{"compound": "TiNb₂V₂B₆ (titanium niobium vanadium boride)", "space_group": "Cmmm", "method": "r²SCAN", "ΔE_hull [meV per atom]": 44, "energy of cohesion [eV per atom]": 6.72, "density of states at the Fermi level [per eV per atom]": 0.22, "unenhanced Sommerfeld coefficient γ [mJ/(mol K²)]": 5.6, "mass per unit volume [g cm⁻³]": 6.18}
{"compound": "Hf₂Nb₂C₃ (hafnium niobium carbide)", "space_group": "C2/m", "method": "r²SCAN", "ΔE_hull [meV per atom]": 20, "energy of cohesion [eV per atom]": 7.77, "density of states at the Fermi level [per eV per atom]": 0.30, "unenhanced Sommerfeld coefficient γ [mJ/(mol K²)]": 4.97, "mass per unit volume [g cm⁻³]": 10.23, "formation energy per atom including spin-orbit coupling [eV per atom]": -0.855}
{"compound": "Ag₂F₃ (silver fluoride)", "space_group": "P4mm", "method": "r²SCAN", "ΔE_hull [meV per atom]": 107, "energy of cohesion [eV per atom]": 2.83, "density of states at the Fermi level [per eV per atom]": 0.24, "unenhanced Sommerfeld coefficient γ [mJ/(mol K²)]": 2.85, "mass per unit volume [g cm⁻³]": 5.58}
{"compound": "La3Rh7Pd2", "space_group": "R-3m", "method": "r²SCAN", "ΔE_hull [meV per atom]": 13, "energy of cohesion [eV per atom]": 5.44, "density of states at the Fermi level [per eV per atom]": 0.78, "unenhanced Sommerfeld coefficient γ [mJ/(mol K²)]": 22.1, "mass per unit volume [g cm⁻³]": 10.24}
{"compound": "SrNbO3", "space_group": "I4/mcm", "method": "r²SCAN", "ΔE_hull [meV per atom]": 1, "energy of cohesion [eV per atom]": 6.44, "density of states at the Fermi level [per eV per atom]": 0.25, "unenhanced Sommerfeld coefficient γ [mJ/(mol K²)]": 2.90, "mass per unit volume [g cm⁻³]": 5.79}
{"compound": "TiNiRuRh intermetallic", "space_group": "Pmmm", "method": "r²SCAN", "ΔE_hull [meV per atom]": 83, "energy of cohesion [eV per atom]": 5.72, "density of states at the Fermi level [per eV per atom]": 0.89, "unenhanced Sommerfeld coefficient γ [mJ/(mol K²)]": 8.44, "mass per unit volume [g cm⁻³]": 9.82}
{"compound": "Ni₂InAl intermetallic", "space_group": "P6₃/mmc", "method": "r²SCAN", "ΔE_hull [meV per atom]": 91, "energy of cohesion [eV per atom]": 4.18, "density of states at the Fermi level [per eV per atom]": 0.42, "unenhanced Sommerfeld coefficient γ [mJ/(mol K²)]": 3.96, "mass per unit volume [g cm⁻³]": 7.61}
{"compound": "La2Zn3Ge", "space_group": "Fmmm", "method": "r²SCAN", "ΔE_hull [meV per atom]": 25, "energy of cohesion [eV per atom]": 3.27, "density of states at the Fermi level [per eV per atom]": 0.56, "unenhanced Sommerfeld coefficient γ [mJ/(mol K²)]": 7.92, "mass per unit volume [g cm⁻³]": 6.56}
{"compound": "BaAg₂Bi₂ intermetallic", "space_group": "P2₁/m", "method": "r2SCAN+rVV10", "ΔE_hull [meV per atom]": 17, "energy of cohesion [eV per atom]": 3.20, "density of states at the Fermi level [per eV per atom]": 0.38, "unenhanced Sommerfeld coefficient γ [mJ/(mol K²)]": 4.45, "mass per unit volume [g cm⁻³]": 8.91, "formation energy per atom including spin-orbit coupling [eV per atom]": -0.463}
{"compound": "BaPd₂Si (barium palladium silicide)", "space_group": "P6₃/mmc", "method": "r²SCAN", "ΔE_hull [meV per atom]": 48, "energy of cohesion [eV per atom]": 4.43, "density of states at the Fermi level [per eV per atom]": 0.57, "unenhanced Sommerfeld coefficient γ [mJ/(mol K²)]": 5.32, "mass per unit volume [g cm⁻³]": 6.91}
{"compound": "LaPt₄Ga intermetallic", "space_group": "Cmmm", "method": "r²SCAN", "ΔE_hull [meV per atom]": 0.0, "energy of cohesion [eV per atom]": 5.90, "density of states at the Fermi level [per eV per atom]": 0.27, "unenhanced Sommerfeld coefficient γ [mJ/(mol K²)]": 3.78, "mass per unit volume [g cm⁻³]": 14.89, "formation energy per atom including spin-orbit coupling [eV per atom]": -0.946}
{"compound": "La₂ScIr₄Si₃ (lanthanum scandium iridium silicide)", "space_group": "P-4m2", "method": "r²SCAN", "ΔE_hull [meV per atom]": 38, "energy of cohesion [eV per atom]": 6.53, "density of states at the Fermi level [per eV per atom]": 0.47, "unenhanced Sommerfeld coefficient γ [mJ/(mol K²)]": 11.1, "mass per unit volume [g cm⁻³]": 10.61, "formation energy per atom including spin-orbit coupling [eV per atom]": -1.081}
{"compound": "ZrTa3C4", "space_group": "Pm-3m", "method": "r²SCAN", "ΔE_hull [meV per atom]": 25, "energy of cohesion [eV per atom]": 8.27, "density of states at the Fermi level [per eV per atom]": 0.28, "unenhanced Sommerfeld coefficient γ [mJ/(mol K²)]": 5.28, "mass per unit volume [g cm⁻³]": 12.29, "formation energy per atom including spin-orbit coupling [eV per atom]": -0.761}
{"compound": "YPd₃ intermetallic", "space_group": "I4/mmm", "method": "r²SCAN", "ΔE_hull [meV per atom]": 44, "energy of cohesion [eV per atom]": 4.94, "density of states at the Fermi level [per eV per atom]": 0.43, "unenhanced Sommerfeld coefficient γ [mJ/(mol K²)]": 4.08, "mass per unit volume [g cm⁻³]": 9.82, "expt.": "YPd3 (Pm-3m): Sommerfeld coefficient = 3.48 mJ/(mol K²) (polycrystal, low-temperature specific heat)"}
{"compound": "Mn₂P (manganese phosphide)", "space_group": "P4/nmm", "method": "r²SCAN", "ΔE_hull [meV per atom]": 0.0, "energy of cohesion [eV per atom]": 3.84, "density of states at the Fermi level [per eV per atom]": 0.45, "unenhanced Sommerfeld coefficient γ [mJ/(mol K²)]": 3.18, "mass per unit volume [g cm⁻³]": 6.12, "expt.": "Mn2P (P-62m): Sommerfeld coefficient = 23.7 mJ/(mol K²) (by adiabatic calorimetry); Mn2P (phase not stated): density = 6.32 g/cm³ (hexagonal)"}
{"compound": "Sc₂NbB₆ (scandium niobium boride)", "space_group": "P6/mmm", "method": "r²SCAN", "ΔE_hull [meV per atom]": 0.0, "energy of cohesion [eV per atom]": 6.69, "density of states at the Fermi level [per eV per atom]": 0.18, "unenhanced Sommerfeld coefficient γ [mJ/(mol K²)]": 3.78, "mass per unit volume [g cm⁻³]": 4.75}